DFT results

Hf₂ZrAu₄Sn₄ (No. 121); DFT (r2SCAN); DOS effective mass md* of the conduction band: 1.4 m₀; effective conduction band density of states (300 K): 4e+19 per cm³; energy of the next conduction band above the lowest one: 0.00 eV; valence-band hole effective mass: 0.45 m₀; valence-band density-of-states effective mass: 1.3 m₀; effective DOS Nv (T = 300 K): 3.9e+19 per cm³
CaLa2Ta2N6 (I4/mmm); DFT (r2SCAN); conduction-band effective mass parallel to the ab plane: 0.15 m₀
FePdAl₂ (No. 123); DFT (PBEsol); cell parameter a: 2.932 Å; lattice parameter c: 5.881 Å; volumetric mass density: 7.102 g/cm3; average distance from each atom to its closest neighbor: 2.500 Å; shortest interatomic contact: 2.456 Å
Cr₂MoO₈ (No. 35); r2SCAN+U+rVV10; 44 component of the elastic stiffness tensor in Voigt notation: 29.2 GPa; 55 component of the elastic stiffness tensor in Voigt notation: 16.6 GPa; 66 component of the elastic stiffness tensor in Voigt notation: 57.3 GPa
WMoTe2Se2 (P-6m2), Se on Te's site, in the growth that favours it most; r2SCAN+rVV10 with HSE06 band edges (remark: Its formation energy is below zero at every Fermi level, so either the crystal takes up this defect in bulk, or a competing phase that would limit it isn't listed); defect formation enthalpy with the Fermi energy at midgap: -0.12 eV
Co₂(OH)₃Br (No. 12); r2SCAN+U shifted to the HSE06 gap; lowest photon energy with direct absorption coefficient α_dir ≥ 1 μm⁻¹: 4.70 eV; computed absorption onset relative to the band gap: 0.40 eV; lowest photon energy with direct absorption coefficient α_dir ≥ 10 μm⁻¹: 6.06 eV; α at 589 nm (direct transitions only): 0.00 per μm; ideal solar cell efficiency η (thickness L = 0.5 μm, direct absorption): 0.0 %
Sr₃Cu₂Si₄ (No. 12); DFT (r2SCAN); volume-normalized absorption cross section of a small nanosphere in water (400–700 nm): 15 μm²/μm³; volume-normalized absorption cross section of a small nanosphere in water (700–1350 nm): 8.0 μm²/μm³
VFeZn₂ (No. 139); DFT (r2SCAN) (remark: metallic, and in good metals electrons carry most of the heat); Pugh ratio (K/G): 1.94; longitudinal speed of sound: 5.10 km s⁻¹; shear wave velocity: 2.82 km s⁻¹; vm: 3.14 km s⁻¹; Debye temperature: 396 K; κL,min: 1.1 W/m-K
Er₂Mo₃O₁₀(SeO₃)₂·H₂O (No. 11); DFT (r2SCAN) (remark: 4f levels left out); rate of change of the band gap with pressure: -38.6 meV/GPa; computed hydrostatic deformation potential of the gap (dE_g/dlnV): 3.01 eV; computed aV (lowest direct gap): 2.76 eV; bulk modulus B: 77.9 GPa
Rb2NiF5 (P4/mmm), spins alternating (001) planes; DFT (r2SCAN); total magnetic moment per atom: 0.0 μB per atom
AuGeSe (No. 29); DFT (r2SCAN); wavelength at the reflectance minimum: 470 nm; dip reflectance: 47 %
CaMgSn (No. 62), positive charge carriers (holes); r2SCAN+SOC (remark: The undoped crystal's own electrons and holes change the coefficient by 10 μV/K or more up to 10²⁰ per cm³ at 300 K, up to 10²⁰ at 600 K and up to 10²⁰ at 900 K, and the second set's often at heavier doping and lower temperature too. Those values, of which some even have their sign reversed, hang on the overlap, and on giving electrons and holes the same relaxation time. r2SCAN can close a real gap. HSE06 gives these bands no gap); maximum PF/τ at 300 K: 2.8 ×10¹⁰ W/(m K² s); maximum PF/τ at 600 K: 10 ×10¹⁰ W/(m K² s); maximum PF/τ at 900 K: 21 ×10¹⁰ W/(m K² s)
MgSc₄S₅ (No. 87); DFT (r2SCAN); ε2^inter(3 eV): 0.59; ε2^inter(5 eV): 5.9
WO3 (P21/c); DFT (r2SCAN); 44 component of the elastic stiffness tensor in Voigt notation: 52.5 GPa; 55 component of the elastic stiffness tensor in Voigt notation: 58.0 GPa; 66 component of the elastic stiffness tensor in Voigt notation: 48.9 GPa; 15 component of the elastic stiffness tensor in Voigt notation: -28.3 GPa; 25 component of the elastic stiffness tensor in Voigt notation: -25.1 GPa; 35 component of the elastic stiffness tensor in Voigt notation: -13.6 GPa
RbNaMgO2 (C2/c), (001) surface, 4.6 Å film; hybrid DFT (HSE06); computed direct gap Eg,dir: 2.613 eV
Cs2PdI6 (Fm-3m), electrons; r2SCAN+SOC (remark: The undoped crystal's own electrons and holes change the coefficient by 10 μV/K or more up to 10¹⁹ per cm³ at 300 K, up to 10²⁰ at 600 K and up to 10²⁰ at 900 K, and the second set's often at heavier doping and lower temperature too. Those values hang on the gap, and on giving electrons and holes the same relaxation time. r2SCAN usually makes a gap too narrow. HSE06 gives these bands a gap of 0.40 eV); maximum PF/τ at 300 K: 7.3 ×10¹⁰ W/(m K² s); maximum PF/τ at 600 K: 16 ×10¹⁰ W/(m K² s); maximum PF/τ at 900 K: 19 ×10¹⁰ W/(m K² s)
BaCrAsO6 (P312); r2SCAN+U; me*: 16.00 m₀
CdGeAs₂ (110) covered by AgGaSe₂ (110), coincidence cell 3; r2SCAN+rVV10; ideal work of separation: 0.66 J/m^2; closest approach of atoms across the junction: 2.40 Å; interface dipole: 0.18 eV
Hg3Tl4S2 (C2/m); hybrid DFT (HSE06); computed band gap: 0.0 eV
Sr₂Bi₄Sb (No. 69); r2SCAN+rVV10; unscreened Drude plasma frequency ħω_p: 5.88 eV; smallest eigenvalue of the unscreened plasma frequency tensor: 4.86 eV; lowest plasmon excitation energy: 12.08 eV; plasmonic quality factor −ε1/ε2 at 633 nm: 2.1; solar absorptance of an opaque sample: 22 %; VLT (10 nm film): 43 %
BiCoSe (No. 198); r2SCAN shifted to the HSE06 gap; α at 589 nm (direct transitions only): 60 per μm; ideal solar cell efficiency η (thickness L = 0.5 μm, direct absorption): 25.4 %
MgB₄ (No. 62); hybrid DFT (HSE06); atomic volume: 9 Å³ per atom [experiment: volume 9.04 Å³/atom (diffraction)]
VCoNi₂ (No. 38); DFT (r2SCAN); 11 component of the elastic stiffness tensor in Voigt notation: 401 GPa; 12 component of the elastic stiffness tensor in Voigt notation: 145 GPa; 13 component of the elastic stiffness tensor in Voigt notation: 98.7 GPa; 22 component of the elastic stiffness tensor in Voigt notation: 374 GPa; 23 component of the elastic stiffness tensor in Voigt notation: 174 GPa; 33 component of the elastic stiffness tensor in Voigt notation: 373 GPa
BN, interstitial iron (Feᵢ) diffusion, hexagonal, neutral charge state, unpaired electrons: 2; RPA+ on r2SCAN's orbitals (remark: this method missed its lab check); activation energy for migration in the (0 0 1) plane: 0.67 eV
NbFe₂ (No. 227); DFT (r2SCAN); Nb-4d N(EF) per eV per Nb atom: 1.71; Fe-3d N(EF) per eV per Fe atom: 0.62
CsTlSiF₆ (No. 149); DFT (r2SCAN); convex hull distance ΔE_hull: 65 meV per atom; E_coh: 4.50 eV per atom; volumetric mass density: 4.28 g/cm3; formation enthalpy with spin-orbit coupling: -3.064 eV per atom
BaSrTi₂O₆ (100) [perovskite (110)] covered by Zr (0001); r2SCAN+rVV10; d_min (film–substrate): 2.12 Å; interface dipole: 0.66 eV
Mn₃Ni (No. 187); MACE-MPA-0 (machine-learned potential); isotropic shear modulus μ (Hill approximation): 75.64 GPa; Hill-averaged Young's modulus: 197.0 GPa; elastic stiffness constant C11: 274.1 GPa; elastic stiffness constant C12: 140.9 GPa; elastic stiffness constant C13: 71.76 GPa; elastic stiffness constant C33: 379.7 GPa
Ir2CuInB (P4/mmm); DFT (r2SCAN); wavelength at the reflectance minimum: 440 nm; dip reflectance: 38 %
Cu₂Al (No. 139); DFT (PBEsol); N(E) within ~0.2 eV of EF: 0.239 states/eV per atom; Fermi velocity averaged over the Fermi surface: 10.31 10⁵ m/s; isotropic shear modulus μ (Hill approximation): 44.05 GPa; Hill-averaged Young's modulus: 120.1 GPa; elastic stiffness constant C11: 160.0 GPa; elastic stiffness constant C12: 153.3 GPa
SrGaF₅ (No. 19); DFT (r2SCAN); Ga 4s electron count per atom (filled states): 0.4; gallium 4s band centre (filled states only, valence band top at zero): -4.95 eV; Ga 4p electron count per atom (filled states): 0.5; gallium 4p band centre (filled states only, valence band top at zero): -2.91 eV; F 2p electron count per atom (filled states): 5.7; fluorine 2p band centre (filled states only, valence band top at zero): -1.42 eV
Ca5MnO6 (C2/m); r2SCAN+U and HSE06; εs: 17